First-principles data

- Sm9Sb5O5 (P4/n): r²SCAN colour CIELAB (L*) 66, colour CIELAB (a*) -4, colour CIELAB (b*) 0.00, colour CIELAB (C*) 4
- tolbachite (copper(II) chloride): rVV10 volume 22 Å³/atom; vs experiment: volume 21.92 Å³/atom (diffraction)
- Ag2HgGeTe3Se (Cm): r²SCAN + spin-orbit coupling (remark: The undoped crystal's own electrons and holes change the coefficient by 10 μV/K or more up to 10¹⁸ per cm³ at 300 K, up to 10¹⁹ at 600 K and up to 10²⁰ at 900 K, and the second set's often at heavier doping and lower temperature too. Those values, of which some even have their sign reversed, hang on the gap, and on giving electrons and holes the same relaxation time. r2SCAN usually makes a gap too narrow. HSE06 gives these bands a gap of 0.38 eV) undoped conductivity over relaxation time (third, 300 K) 0.12 ×10¹⁸ per Ω m s, undoped conductivity over relaxation time (third, 600 K) 0.91 ×10¹⁸ per Ω m s, undoped conductivity over relaxation time (third, 900 K) 2.6 ×10¹⁸ per Ω m s
- Ta₉Sn₂Pb (#12): HSE06 volume 19 Å³/atom
- Cu₁.₅Ag₀.₅CdGeS₄ (#31), substitutionally disordered alloy: r²SCAN mean nearest neighbour distances (Ag–S) 2.51 Å, mean nearest neighbour distances (Cu–S) 2.31 Å
- barium zirconate (#167), F substituting for O: HSE06 (remark: further charges may be stable) transition level above valence band (+1/0) 4.70 eV, transition level below conduction band (+1/0) 0.00 eV
- Cu₂ZnPbS₂Se₂ (#42): r²SCAN+SOC density of states within about 0.2 eV of the Fermi level 0.265 states/eV per atom
- Hf5Mn4Ir (P4/mmm): r²SCAN largest spin moment within a sphere 3.02 μB
- FeIn₂PuO₈ (#65): r²SCAN+U energy above hull 147 meV/atom, density 7.19 g/cm³
- Hf₄Nb₄ZnIn (#65): PBEsol volume 19 Å³/atom
- AgAuSe₄ (#13): r²SCAN rms displacement at 298 K (Ag, a) 0.150 Å, rms displacement at 298 K (Ag, b) 0.177 Å, rms displacement at 298 K (Ag, c) 0.160 Å, rms displacement at 298 K (Au, a) 0.098 Å, rms displacement at 298 K (Au, b) 0.118 Å, rms displacement at 298 K (Au, c) 0.095 Å
- Li₄PaU₃S₈ (#166): r²SCAN energy above hull 49 meV/atom, cohesive energy 5.02 eV/atom, density 6.10 g/cm³, formation energy with spin-orbit coupling -1.718 eV/atom
- Zr₃RuIr₂ (#65): r²SCAN mean Bader basin volume (Zr) 12.8 Å³, mean Bader basin volume (Ru) 20.8 Å³, mean Bader basin volume (Ir) 23.3 Å³
- CsHg₂GaSe₄ (#23), (001) face, d_slab = 13.7 Å: HISS surface electron affinity 3.6 eV
- LiCl₂ (#2), (100) face, d_slab = 14.0 Å: r²SCAN surface electron affinity 4.2 eV
- orthorhombic W₂C(101) deposited on cubic HfO₂(111): r²SCAN+rVV10 (remark: this method failed a lab check: work of separation) work of separation 1.95 J/m²
- Ti₃CoAl₂C (#227): r²SCAN electrons per atom (filled shells, C 2p) 3.4, band centre from the Fermi level (filled shells, C 2p) -3.28 eV
- Ce₂Np₂N₇ (#227): r²SCAN magnetisation 0.076 T
- SrOF (C2/m), on the lattice of CaOF: r²SCAN+D3(BJ) lowest optical phonon at the zone centre (negative if imaginary) 10.72 cm⁻¹, mean electronic relative permittivity 2.689, long-wavelength refractive index (mean over directions) 1.640
- La₂FeCrO₆ (#14), temperature: 300 K: r²SCAN+U frequency below which heat is carried (50%) 55 cm-1, frequency below which heat is carried (90%) 215 cm-1
- Cu (Fm-3m): vdW-DF2 density of states within about 0.2 eV of the Fermi level 0.295 states/eV per atom, mean Fermi velocity 11.59 10⁵ m/s, Drude plasma energy (mean over directions) 9.013 eV, resistivity times mean free path, ρλ (mean over directions) 7.089 10⁻¹⁶ Ω m²; vs experiment: plasma energy 9.3 eV (bulk)
- LiBH4 (Pnma), neutral Li vacancy, Li-rich: r²SCAN formation energy 4.5 eV
- AuGaO2 (P63/mmc): r²SCAN formation energy -1.3 eV/atom
- zinc-blende CdTe (F-43m): PET-OMat-S (machine-learned potential) (remark: without LO-TO splitting) highest zone-center phonon frequency 129 cm-1; vs experiment: highest zone-centre phonon 141 cm⁻¹ (Raman scattering)
- CaY2Te4 (P2/m): r²SCAN+rVV10 field gradient Vzz (Ca) -1.03 ×10²¹ V/m², field gradient's asymmetry (Ca) 0.13, quadrupole coupling size (Ca) 1.02 MHz, highest NQR line (Ca) 0.217 MHz
- Au₂ZrTe₃ (#12): r²SCAN+rVV10 computed least direct gap 0.36 eV, computed band gap with spin-orbit coupling 0.33 eV
- Sr₇Zr(BO₃)₆ (#148), holes: HSE06 + spin-orbit coupling (remark: The holes are so heavy that they may hop rather than move in bands, which the calculation assumes) highest power factor over relaxation time (300 K) 7.3 ×10¹⁰ W/(m K² s), highest power factor over relaxation time (600 K) 7.8 ×10¹⁰ W/(m K² s), highest power factor over relaxation time (900 K) 7.8 ×10¹⁰ W/(m K² s)
- silicon diiodide (#166): r²SCAN+D4 volume 35 Å³/atom
- CuPtS4 (C2/c): r²SCAN+rVV10 exfoliation energy 14.1 meV/Å², exfoliation energy 70 meV/atom, exfoliation energy without relaxing the layer 17.2 meV/Å², exfoliation energy from a better stacking 20.4 meV/Å², layer states at Fermi level 0.46 per eV per atom
- Rb3AlCl6 (P21/c): r²SCAN+rVV10 field gradient Vzz (Al) 0.25 ×10²¹ V/m², field gradient's asymmetry (Al) 0.58, quadrupole coupling size (Al) 0.890 MHz, highest NQR line (Al) 0.252 MHz
- C3IN (P21/m), at 1.5 GPa: HSE06+BSE binding energy of the lowest direct exciton 1.545 eV, energy of the lowest bright exciton 3.627 eV
- AgBiOSe (#29): r²SCAN field gradient Vzz (Ag) 8.35 ×10²¹ V/m², field gradient's asymmetry (Ag) 0.78, field gradient Vzz (Bi) -9.14 ×10²¹ V/m², field gradient's asymmetry (Bi) 0.09, quadrupole coupling size (Bi) 93.3 MHz, highest NQR line (Bi) 15.5 MHz